## Sc$_3$Ru$_3$GaGe$_2$ (scandium ruthenium gallium germanide) [P-62m]
DFT (r2SCAN) results
average volume per atom: 16.1 Å³/atom

## magnesium boron nitride [P4/mmm]
DFT (r2SCAN) results
average on-site harmonic force constant for magnesium: 150 N/m
average on-site harmonic force constant for boron: 578 N/m
average on-site harmonic force constant for nitrogen: 316 N/m

## HfAgSi (hafnium silver silicide) [P-6m2]
DFT (r2SCAN) results
remark: metallic, and in good metals electrons carry most of the heat
B/G: 2.71
speed of sound (longitudinal): 4.59 km s⁻¹
transverse elastic wave velocity v$_t$: 2.28 km s⁻¹
average speed of sound: 2.56 km s⁻¹
Debye temperature: 297 K
minimum lattice contribution to the thermal conductivity: 0.77 W/m·K

## BiGaTe (bismuth gallium telluride) [Pm], T/K = 300
r2SCAN+rVV10 results
wavenumber below which vibrational modes carry 50% of the heat current: 27 cm^-1
wavenumber below which vibrational modes carry 90% of the heat current: 73 cm^-1

## ordered Mg$_{0.25}$Hg$_{0.75}$Se [P-43m], point defect $\mathrm{Hg_{Se}}$, growth conditions giving the lowest defect formation energy
r2SCAN+rVV10 with HSE06 band edges results
defect formation energy ΔH$_D$,q (q = +2, E$_F$ = E$_V$): -0.31 eV
defect formation energy ΔH$_D$,q (q = +1, E$_F$ = E$_V$): 0.44 eV
defect formation energy ΔH$_D$,q (q = 0, E$_F$ = E$_V$): 1.21 eV

## Na$_4$Ra$_3$P$_4$ (sodium radium phosphide) [Immm]
r2SCAN+rVV10 results
electron effective mass along b: 0.25 m_e
m$_e$* along a: 0.51 m_e
conduction-band effective mass along c: 37 m_e

## KBa4Sb3O12 [Im-3m]
DFT (r2SCAN) results
splitting of the top two valence bands: 0.00 eV

## Sb$_2$(HPO$_3$)$_3$ [P-1]
DFT (r2SCAN) results
heat of formation: -1.61 eV atom⁻¹

## SnGeSi$_2$As$_4$ [C2/m]
r2SCAN+rVV10 results
heat of formation: -0.03 eV atom⁻¹

## SrAuF$_4$ (strontium gold fluoride) [I4/mcm]
DFT (r2SCAN) results
energy above the hull (EAH): 56 meV per atom
cohesive energy (E$_{coh}$): 4.09 eV atom⁻¹
crystal density: 6.30 g/cm³
formation energy per atom including spin-orbit coupling: -2.633 eV atom⁻¹

## intermetallic V$_2$W$_3$ [R-3m]
DFT (PBEsol) results
wavenumber of the lowest-lying optical phonon at the Brillouin zone centre (negative if imaginary): 159.7 cm^-1
ρ$_{ph}$(300 K) in the ab plane: 5.658 μΩ cm
phonon resistivity ρ$_{ph}$ parallel to c at room temperature: 6.122 μΩ cm
electron-phonon coupling parameter: 0.213
electron MFP at room temperature: 16.39 nm

## Ca$_2$Ni$_4$ZnGe$_3$ (calcium nickel zinc germanide) [P-4m2]
DFT (r2SCAN) results
V$_{zz}$(Ca): 0.57 ×10²¹ V/m²
η$_Q$(Ca): 0.20
abs(C$_Q$) for Ca: 0.558 MHz
Ca NQR frequency ν$_{NQR}$ (highest line): 0.119 MHz
V$_{zz}$(Zn): 2.24 ×10²¹ V/m²
η$_Q$(Zn): 0.00

## sodium orthoantimonate(011) surface [P2/c], outermost layer O, subsurface 2 Na, from the bulk band edges
hybrid DFT (HSE06) results
conduction band minimum below the vacuum level: 1.87 eV

## Pa$_2$O$_4$S [R-3m]
DFT (r2SCAN) results
average volume per atom: 13.7 Å³/atom

## manganese mononitride [I4/mmm], +1% (001) biaxial strain
hybrid DFT (HSE06) results
theoretical energy band gap: 0.00 eV

## CsTmCoS$_3$ (cesium thulium cobalt sulfide) [Cmcm]
r2SCAN+rVV10 results
highest phonon frequency ω$_{max}$: 344 cm^-1
highest zone-centre LO frequency: 344 cm^-1
mean vibrational frequency: 178 cm^-1
Debye temperature from the mean lattice vibrational frequency: 341 K
width of the widest forbidden frequency range between phonon bands: 54 cm^-1
zero-point vibrational energy (ZPVE): 33.1 meV per atom

## intermetallic La$_5$Y$_3$ [Cmmm]
DFT (r2SCAN) results
cohesive energy (E$_{coh}$): 3.96 eV atom⁻¹
crystal density: 5.58 g/cm³

## Ce$_5$C$_6$Br$_3$ [C2/m]
DFT (r2SCAN) results
distance between nearest carbon atoms: 1.31 Å
Ce–C nearest-neighbor distance: 2.37 Å
Ce–Br nearest-neighbor distance: 3.03 Å

## KCuHg$_2$Cl$_8$ (potassium copper mercury chloride) [P-1]
r2SCAN+rVV10 results
V$_{zz}$(K): -2.76 ×10²¹ V/m²
η$_Q$(K): 0.25
abs(C$_Q$) for K: 4.02 MHz
K NQR frequency ν$_{NQR}$ (highest line): 2.03 MHz
V$_{zz}$(Cu): -16.8 ×10²¹ V/m²
η$_Q$(Cu): 0.02

## amorphous germanium-arsenic-tellurium (34 at.% Ge, 28 at.% As and 38 at.% Te)
r2SCAN with HSE06's shift results
remark: a learned potential made the glass
n at 1550 nm: 4.276

## Ge$_3$Si$_{11}$ [R3m], +1.6% uniaxial deformation along [1-100]
hybrid DFT (HSE06) results
wavenumber of the lowest-lying optical phonon at the Brillouin zone centre (negative if imaginary): 55.92 cm^-1

## zinc blende magnesium sulphide, holes
r2SCAN + SOC results
Seebeck coefficient (1e+18 cm⁻³ doping, 600 K): 804 μV K⁻¹
Seebeck coefficient (1e+19 cm⁻³ doping, 600 K): 606 μV K⁻¹
Seebeck coefficient (1e+20 cm⁻³ doping, 600 K): 409 μV K⁻¹
Seebeck coefficient (1e+21 cm⁻³ doping, 600 K): 220 μV K⁻¹

## InNbO4 [P21/c]
DFT (r2SCAN) results
average volume per atom: 12.3 Å³/atom
experiment: InNbO4 (P2/c): volume = 11.96 Å³/atom (diffraction)

## ilmenite-type magnesium metagermanate [R-3]
MACE-MPA-0+D3(BJ) (machine-learned potential) results
remark: without LO-TO splitting
top zone-centre optical mode: 680 cm^-1
experiment: highest zone-centre phonon = 722 cm⁻¹ (powder, Raman and infrared spectroscopy)